{"compound": "Ni5Ge3 (nickel germanide)", "space_group": "C2/c", "system": "(001) slab, terminated by a half-occupied layer of Ge, with Ni beneath", "method": "DFT (r2SCAN)", "surface energy [J/m2]": 1.53}
{"compound": "NiSbAs", "space_group": "P2/m", "method": "DFT (r2SCAN)", "interband ε2 (0.5 eV)": 45, "interband ε2 (0.75 eV)": 28, "interband ε2 (1 eV)": 25, "interband ε2 (1.25 eV)": 24, "interband ε2 (1.5 eV)": 32, "interband ε2 (2 eV)": 33}
{"compound": "Cr2WF8 (chromium tungsten fluoride)", "space_group": "P-1", "method": "r2SCAN+U", "shear modulus [GPa]": 21.7, "Young's modulus [GPa]": 58.7, "Poisson ratio": 0.35, "density [g/cm³]": 5.10, "hydrostatic bulk modulus [GPa]": 55.4, "universal anisotropy index": 7.8}
{"compound": "CdHg3Te4", "space_group": "I-42m", "system": "+6.75% shear strain between [001] and [110]", "method": "DFT (r2SCAN)", "lowest optical phonon at the zone centre (negative if imaginary) [cm⁻¹]": 17.26}
{"compound": "cesium hexaiodostannate(IV)", "space_group": "Fm-3m", "method": "optB88-vdW", "energy of formation [eV/atom]": -0.97}
{"compound": "Ti-Zn-Al compound Ti4ZnAl3", "space_group": "P4/mmm", "method": "DFT (r2SCAN)", "shear modulus [GPa]": 76.3, "Young's modulus [GPa]": 188, "Poisson ratio": 0.24, "density [g/cm³]": 4.40, "hydrostatic bulk modulus [GPa]": 118, "universal anisotropy index": 0.99}
{"compound": "Ca3Be2(HPO4)2(PO4)2·4H2O", "space_group": "P-1", "method": "DFT (r2SCAN)", "electron density of states mass [m_e]": 0.52, "effective density of conduction states at 300 K [per cm³]": 9.3e+18, "distance to the next conduction band [eV]": 1.47, "hole mass [m_e]": 23, "hole density of states mass [m_e]": 16, "effective density of valence states at 300 K [per cm³]": 1.6e+21}
{"compound": "Hf-Pt-Ag compound HfPtAg", "space_group": "P4/nmm", "method": "DFT (r2SCAN)", "states at the Fermi level per eV per atom of its element (Hf 5d)": 0.43, "states at the Fermi level per eV per atom of its element (Pt 5d)": 0.099, "states at the Fermi level per eV per atom of its element (Ag 4d)": 0.022}
{"compound": "NbRu on a-SiO2", "method": "r2SCAN with HSE06 band edges", "remark": "a learned potential made the glass; doubtful", "hole barrier [eV]": 5.119}
{"compound": "Sc-Ag-Al compound Sc2AgAl2", "space_group": "P4/mbm", "method": "DFT (r2SCAN)", "field gradient Vzz (Sc) [×10²¹ V/m²]": -2.94, "field gradient's asymmetry (Sc)": 0.27, "quadrupole coupling size (Sc) [MHz]": 15.7, "highest NQR line (Sc) [MHz]": 3.33, "field gradient Vzz (Ag) [×10²¹ V/m²]": 2.88, "field gradient's asymmetry (Ag)": 0.00}
{"compound": "AlTi4N3 (aluminum titanium nitride)", "space_group": "P6_3/mmc", "measured": "shear modulus = 127 GPa (polycrystal, less than 1 vol% TiN), Young's modulus = 310 GPa (polycrystal, less than 1 vol% TiN), Poisson's ratio = 0.22 (polycrystal, 295 K, ultrasonic pulse-echo)", "method": "HSE06+D3", "isotropic shear modulus [GPa]": 187, "isotropic Young's modulus [GPa]": 447, "isotropic Poisson's ratio": 0.194, "elastic constant C11 [GPa]": 492, "elastic constant C12 [GPa]": 127, "elastic constant C13 [GPa]": 127}
{"compound": "HfTaMnRu", "space_group": "P4mm", "method": "DFT (r2SCAN)", "field gradient Vzz (Hf) [×10²¹ V/m²]": -1.33, "field gradient's asymmetry (Hf)": 0.00, "quadrupole coupling size (Hf) [MHz]": 108, "highest NQR line (Hf) [MHz]": 23.2, "field gradient Vzz (Mn) [×10²¹ V/m²]": 1.00, "field gradient's asymmetry (Mn)": 0.00}
{"compound": "HfIrGe (hafnium iridium germanide)", "space_group": "P-62m", "method": "DFT (r2SCAN)", "field gradient Vzz (Hf) [×10²¹ V/m²]": -10.5, "quadrupole coupling size (Hf) [MHz]": 852, "highest NQR line (Hf) [MHz]": 180, "field gradient Vzz (Ge) [×10²¹ V/m²]": 2.74}
{"compound": "D022 niobium trialuminide", "system": "Ag_Al center (site 1 of 2), 1 out of 27", "method": "DFT (PBEsol)", "substitution energy [eV]": 1.37}
{"compound": "In3GaP3As", "space_group": "Cm", "system": "+2.4% biaxial strain in the (001) plane", "method": "hybrid DFT (HSE06)", "lowest optical phonon at the zone centre (negative if imaginary) [cm⁻¹]": 57.47}
{"compound": "Cu2ZnGe0.875Sn0.125S4", "space_group": "I-42m", "system": "random alloy", "method": "hybrid DFT (HSE06)", "gaps to the conduction edge at other points (zone-boundary point k = (0.5, 0.5, 0)) [eV]": 1.80}
{"compound": "KMnInCl4 (potassium manganese indium chloride)", "space_group": "P2_1/m", "method": "r2SCAN+U+rVV10", "mean Bader charge (K) [e]": 0.86, "mean Bader charge (Mn) [e]": 1.37, "mean Bader charge (In) [e]": 0.82, "mean Bader charge (Cl) [e]": -0.76}
{"compound": "K2ScSbTe3S", "space_group": "Pm", "method": "DFT (PBEsol)", "volume [Å³/atom]": 30.9}
{"compound": "Y-Mg-In compound YMg2In", "space_group": "F-43m", "method": "DFT (r2SCAN)", "mean Bader charge (Y) [e]": 1.15, "mean Bader charge (Mg) [e]": 0.70, "mean Bader charge (In) [e]": -2.55}
{"compound": "Cd4TeS3", "space_group": "R3m", "system": "valence-band holes", "method": "r2SCAN + spin-orbit coupling", "remark": "The undoped crystal's own electrons and holes change the coefficient by 10 μV/K or more up to 10¹⁹ per cm³ at 300 K, up to 10¹⁹ at 600 K and up to 10²⁰ at 900 K, and the second set's often at heavier doping and lower temperature too. Those values, of which some even have their sign reversed, hang on the gap, and on giving electrons and holes the same relaxation time. r2SCAN usually makes a gap too narrow. HSE06 gives these bands a gap of 0.37 eV", "highest power factor over relaxation time (300 K) [×10¹⁰ W/(m K² s)]": 3.0, "highest power factor over relaxation time (600 K) [×10¹⁰ W/(m K² s)]": 4.5, "highest power factor over relaxation time (900 K) [×10¹⁰ W/(m K² s)]": 7.7}
{"compound": "Rb2CuBr4 (rubidium copper bromide)", "space_group": "P4/mmm", "method": "r2SCAN+rVV10 shifted to the HSE06 gap", "computed onset above band gap [eV]": 0.05, "onset of direct absorption at 10 per μm [eV]": 2.27, "direct absorption at 589 nm [per μm]": 0.00, "efficiency of an ideal solar cell 0.5 μm thick by direct absorption [%]": 12.4}
{"compound": "a-Ti0.85Pb0.08Nb0.07O1.96", "method": "r2SCAN+rVV10", "remark": "a learned potential made the glass; this method failed its lab check; its conductivities tend to be low", "Allen-Feldman thermal conductivity at 300 K [W/(m K)]": 1.08, "thermal diffusivity at 300 K [mm²/s]": 0.417}
{"compound": "Rb3AuI2", "space_group": "Immm", "method": "r2SCAN + spin-orbit coupling", "valence spin splitting [meV]": 0.00, "valence spin splitting coefficient α [eV Å]": 0.00, "conduction spin splitting [meV]": 0.00, "conduction spin splitting coefficient α [eV Å]": 0.00}
{"compound": "EuIrSi3 (europium iridium silicide)", "space_group": "I4mm", "method": "DFT (r2SCAN)", "states at Fermi level with spin-orbit coupling [per eV per atom]": 0.57}
{"compound": "Mg2CdZnSe4 (magnesium cadmium zinc selenide)", "space_group": "Cm", "method": "DFT (r2SCAN)", "volume [Å³/atom]": 25.9}
{"compound": "FeSi-type RhSn", "measured": "volume = 16.92 Å³/atom (diffraction)", "method": "BEEF-vdW", "volume [Å³/atom]": 17.9}
{"compound": "Nb-Rh-Pd compound Nb2Rh2Pd", "space_group": "C2/m", "method": "DFT (r2SCAN)", "states at the Fermi level [per eV per atom]": 0.81}
{"compound": "Li-Sr-Bi compound Li4SrBi2", "space_group": "R-3m", "method": "DFT (r2SCAN)", "energy of formation [eV/atom]": -0.80}
{"compound": "SrPd2InSi (strontium palladium indium silicide)", "space_group": "P4/nmm", "system": "(100) slab, 6.5 Å thick", "method": "HISS", "computed band gap [eV]": 0.00}
{"compound": "NiSn(PO4)2", "space_group": "P2_1/m", "system": "temperature: 600 K", "method": "r2SCAN+U", "lattice thermal conductivity [W/(m K)]": 3.6, "isotopically pure lattice thermal conductivity [W/(m K)]": 3.6, "lattice thermal conductivity in 100 nm grains [W/(m K)]": 2.7, "lattice thermal diffusivity [mm²/s]": 1.2, "isochoric heat capacity [MJ/(m³ K)]": 3.09, "heat capacity weighted anharmonic linewidth percent of frequency": 3.2}
{"compound": "Cs2KRbPt2C4", "space_group": "Cm", "method": "PET-OMat-S (machine-learned potential)", "lowest optical phonon at the zone centre (negative if imaginary) [cm⁻¹]": 27.81}
{"compound": "Rh3SBr7", "space_group": "P3m1", "method": "r2SCAN+rVV10 shifted to the HSE06 gap", "refractive index at long wavelengths": 2.68, "electronic permittivity": 7.18, "refractive index at 589 nm": 3.15, "birefringence at long wavelengths": 0.257, "birefringence at 589 nm": 0.317, "onset of direct absorption at 1 per μm [eV]": 2.23}